Simulation summary

We ran r2SCAN meta-GGA on skutterudite RhP3 (remark: may be too low, without LO-TO splitting) and found that its highest phonon frequency is 483 cm-1.
When FeIn(AsO4)2 (space group #119) is calculated with r2SCAN+U, the highest phonon frequency is 960 cm-1, the highest longitudinal phonon frequency at gamma is 938 cm-1, the mean phonon frequency is 391 cm-1, the Debye temperature of the mean phonon frequency is 750 K, the widest phonon gap is 217 cm-1 and the zero point energy is 72.7 meV/atom.
When KZn4SbO7 (space group #186) is calculated with r2SCAN meta-GGA, the highest phonon frequency is 700 cm-1, the mean phonon frequency is 323 cm-1, the Debye temperature of the mean phonon frequency is 620 K, the widest phonon gap is 97 cm-1, the zero point energy is 60.2 meV/atom and the isochoric specific heat at 298 K is 0.480 J/(g K).
We ran r2SCAN+U on CrCl2 (space group #58) and found that its highest phonon frequency is 357 cm-1, its highest longitudinal phonon frequency at gamma is 357 cm-1, its mean phonon frequency is 176 cm-1, its Debye temperature of the mean phonon frequency is 338 K, its widest phonon gap is 29 cm-1 and its zero point energy is 32.8 meV/atom.
When spodiosite-type Ca2(AsO4)Cl is calculated with r2SCAN meta-GGA, the highest phonon frequency is 904 cm-1, the highest longitudinal phonon frequency at gamma is 898 cm-1, the mean phonon frequency is 334 cm-1, the Debye temperature of the mean phonon frequency is 640 K, the widest phonon gap is 298 cm-1 and the zero point energy is 62.0 meV/atom.
When InAsO4 (space group #62) is calculated with r2SCAN meta-GGA, the highest phonon frequency is 939 cm-1, the highest longitudinal phonon frequency at gamma is 939 cm-1, the mean phonon frequency is 395 cm-1, the Debye temperature of the mean phonon frequency is 758 K, the widest phonon gap is 155 cm-1 and the zero point energy is 73.5 meV/atom.
When Zn2SiS4 (space group I-42m) is calculated with r2SCAN meta-GGA, the highest phonon frequency is 557 cm-1, the highest longitudinal phonon frequency at gamma is 557 cm-1, the mean phonon frequency is 254 cm-1, the Debye temperature of the mean phonon frequency is 487 K, the widest phonon gap is 76 cm-1 and the zero point energy is 47.2 meV/atom.
Experimentally, PtSbS (P213) has a Debye temperature of 256 K (ullmannite-type cubic, ceramic, calorimetric, heat capacity). When PtSbS (space group #198) is calculated with r2SCAN meta-GGA, the highest phonon frequency is 287 cm-1, the mean phonon frequency is 158 cm-1, the Debye temperature of the mean phonon frequency is 304 K, the widest phonon gap is 25 cm-1, the zero point energy is 29.4 meV/atom and the isochoric specific heat at 298 K is 0.203 J/(g K).
When La3PtO7 (space group #63) is calculated with r2SCAN meta-GGA (remark: may be too low, without LO-TO splitting), the highest phonon frequency is 608 cm-1.
We ran r2SCAN+rVV10 on ThSe3 (space group #11) and found that its highest phonon frequency is 293 cm-1, its mean phonon frequency is 129 cm-1, its Debye temperature of the mean phonon frequency is 248 K, its widest phonon gap is 86 cm-1, its zero point energy is 24.1 meV/atom and its isochoric specific heat at 298 K is 0.204 J/(g K).
We ran r2SCAN meta-GGA on LuWO4Cl (space group #2) and found that its highest phonon frequency is 1016 cm-1, its highest longitudinal phonon frequency at gamma is 1008 cm-1, its mean phonon frequency is 334 cm-1, its Debye temperature of the mean phonon frequency is 640 K, its widest phonon gap is 300 cm-1 and its zero point energy is 62.1 meV/atom.
When Na2Y2O(BO3)2 (space group #14) is calculated with r2SCAN meta-GGA, the highest phonon frequency is 1406 cm-1, the highest longitudinal phonon frequency at gamma is 1401 cm-1, the mean phonon frequency is 446 cm-1, the Debye temperature of the mean phonon frequency is 857 K, the widest phonon gap is 232 cm-1 and the zero point energy is 83.0 meV/atom.